Formula & Symmetry & Method & m$_{spin}$(Fe) [μ_B] & expt. \\
\hline
FeBr2 & P-3m1 & vdW-DF-cx & 3.44 & ordered moment 4.4 μB (CdI2-type, for Fe) \\
Fe2BP3O12 & P63/m & r2SCANh & 4.01 & - \\
iron digermanide (FeGe$_{2}$) & I4/mcm & GGA-PBEsol & 1.36 & ordered moment 1.2 μB (tetragonal Al2Cu type, for Fe) \\
antiperovskite tetrairon nitride & - & rev-vdW-DF2 & 2.96 & ordered moment 2.01 μB (E2_1 cubic, for Fe, 3c site) \\
iron pyrite (FeS$_{2}$) & - & PBE0 & 0.00 & - \\
tetragonal FeTe & P4/nmm & DFT-LDA & 1.28 & ordered moment 2 μB (for Fe, approximate, slightly off-stoichiometric) \\